Calculated properties

BaInAlTe₄ [P4/nbm] was studied in DD-r²SCANH with spin-orbit coupling, where its computed band gap equals 1.76 eV.
V₁₂Sn₃Si [Pmmm] was studied in r2SCAN, where its computed band gap equals 0.00 eV.
Ba₄FeRh₂O₉ [P321] was studied in r²SCAN+U, where its computed band gap equals 0.33 eV.
A (100) film of HfPtPd2 (about 10 Å thick ({110} on the underlying tetragonal axes), with Ag for the outermost Pd) was studied in PBEsol, where its computed band gap equals 0.00 eV.
Within DD-r²SCANH with spin-orbit coupling, BiVO4 [I-42m] is found to have a computed band gap of 3.66 eV.
Within r2SCAN, the (112̄0) AgCu₂ surface [P3₁12] (8.4 Å thin film) is found to have a computed band gap of 0.00 eV.
Within BEEF-vdW, RbScF₂BrCl [I4/mmm] is found to have a computed band gap of 3.77 eV.
In₄SeS₃ [Cm] (+1% biaxial strain parallel to (100), zero out-of-plane strain) was studied in r²SCAN50, where its computed band gap equals 3.51 eV.
Within r2SCAN, Tl4P2O7 [C2/c] is found to have a computed band gap of 3.75 eV.
Within HSE06, K₂VCl₄F₂ [C2/m] is found to have a computed band gap of 3.02 eV.
Within HSE06, Ca₂LaUS₆ [R3] is found to have a computed band gap of 2.82 eV.
Within HSE06, InMo₃Te₃ [P6₃/m] is found to have a computed band gap of 0.00 eV. As measured, it has a band gap of 0 eV (a metal, no gap).
Na₂Pb₃Cl₈ [C2/m] was studied in HSE06, where its computed band gap equals 4.38 eV.
AgNO₃ [R3c] was studied in GW (G0W0@r²SCAN), where its computed band gap equals 4.42 eV.
Ca₂RuCoSn₄ [Amm2] ((001) in-plane biaxial strain of +1%) was studied in HISS+SOC, where its computed band gap equals 0.00 eV.
Y₂Ni₃ZnGa₄ [P4̄m2] was studied in r2SCAN, where its computed band gap equals 0.00 eV.
Within LDA, BaCa₃Se₄ [P4/mmm] (at a pressure of 6 GPa) is found to have a computed band gap of 1.27 eV.
AgTcF₅ [C2/c] was studied in HSE06, where its computed band gap equals 3.18 eV.
Within HSE06, B1 LaS is found to have a computed band gap of 0.00 eV. Measurements on it find a band gap of 0 eV (a metal, no gap).
Within evGW0@r²SCAN, monoclinic NiWO₄ (++−− spin pattern) is found to have a computed band gap of 3.74 eV. As measured, NiWO4 (monoclinic wolframite, P2/c) has a band gap of 3.0 eV (powder, 300 K, optical absorption).
Within PBEsol, the (101̄0) Y₃PtIn₅ surface [P6̄2m] (12.8 Å thin film) is found to have a computed band gap of 0.00 eV.
MgPt₃Si₂ [C2/m] was studied in HSE06, where its computed band gap equals 0.00 eV.
hafnon (HfSiO₄) was studied in DD-RSH-CAM with spin-orbit coupling, where its computed band gap equals 8.95 eV. Experiment gives HfSiO4 (amorphous) a band gap of 6.0 eV.
Pb₃Ti₂O₇ [I4/mmm] was studied in HSE06, where its computed band gap equals 2.65 eV.
the (112̄0) Cs₅CuBi₂ surface [R3̄m] (6.4 Å thin film) was studied in HISS+SOC (remark: doubtful: the gap is so narrow that the bands may be crossed or inverted), where its computed band gap equals 0.08 eV.
Within PBEsol, TaWTiRu [F4̄3m] (in the unit cell of TaWMoRu) is found to have a computed band gap of 0.00 eV.
Within HSE06, Tm₃Au₃Sb₄ [I4̄3d] (remark: 4f levels left out) is found to have a computed band gap of 0.98 eV.
As₂SO₂ [P1] (ordered, space group P1, 44% unlike pairs) was studied in evGW@r²SCAN, where its computed band gap equals 4.90 eV.
AlGeTe3 [P-31m] was studied in SCAN, where its computed band gap equals 1.29 eV.
Within HSE06, Mg₄CdO₅ [I4/m] is found to have a computed band gap of 4.00 eV.
Within r2SCAN, Sc₃TeSe₃ [I4₁32] is found to have a computed band gap of 0.00 eV.
Within LDA, MgScNO [Pmma] is found to have a computed band gap of 1.87 eV.